ZnPd₆Y (No. 123) by r2SCAN -> bulk elastic modulus 149 GPa
Ca₃K₂Si₃O₁₀ (No. 15) by r2SCAN -> bulk elastic modulus 83 GPa
LiMoSiO4 (Pnma) by r2SCAN+U -> bulk elastic modulus 125 GPa
GaLi₃GeO₅ (No. 33) by r2SCAN -> bulk elastic modulus 84 GPa
C22H12Te4 (P-1) by r2SCAN+D3(BJ) -> bulk elastic modulus 11 GPa
PdCoLaAs₂ (No. 129) by r2SCAN -> bulk elastic modulus 128 GPa
V5Si3 (I4/mcm) by r2SCAN -> bulk elastic modulus 208 GPa
Y₆Ge₂SiSe₃ (No. 12) by r2SCAN+rVV10 -> bulk elastic modulus 72 GPa
VAlO₄ (No. 216) by PBEsol -> bulk elastic modulus 100 GPa
rutile ZnF2 (P42/mnm) by r2SCAN -> bulk elastic modulus 117 GPa [measured: bulk modulus 105 GPa]
Ba₂GeP₂ (No. 14) by r2SCAN+rVV10 -> bulk elastic modulus 42 GPa
CsBaPO4 (P21/m) by r2SCAN -> bulk elastic modulus 29 GPa
La2Rh5C3 (P4/mbm) by r2SCAN -> bulk elastic modulus 168 GPa
ZnRu₅Si₄ (No. 123) by r2SCAN -> bulk elastic modulus 246 GPa
SrYAl6 (Pmm2) by r2SCAN -> bulk elastic modulus 60 GPa
KNa2P (R3m) by PET-MAD-S 1.6 (machine-learned potential) -> bulk elastic modulus 16 GPa
CsYbSe2 (P63/mmc) by r2SCAN+rVV10 -> bulk elastic modulus 38 GPa [measured: bulk modulus 45.8 GPa (powder, 295 K, synchrotron XRD in a diamond anvil cell)]
AlCsSe₂ (No. 15) by PET-OMAD-S (machine-learned potential) -> bulk elastic modulus 14 GPa
Al₂Nb₃Ti₃C₄ (No. 156) by PBEsol -> bulk elastic modulus 192 GPa
Ag₆GeSi₂O₉ (No. 19) by r2SCAN -> bulk elastic modulus 80 GPa
Zr4C3 (C2/m) by r2SCAN -> bulk elastic modulus 181 GPa
Mn15TcN16 (Im-3m) by r2SCAN -> bulk elastic modulus 216 GPa
SnNiMg₄ (No. 71) by r2SCAN -> bulk elastic modulus 50 GPa
SnAs (No. 107) by r2SCAN+rVV10 -> bulk elastic modulus 61 GPa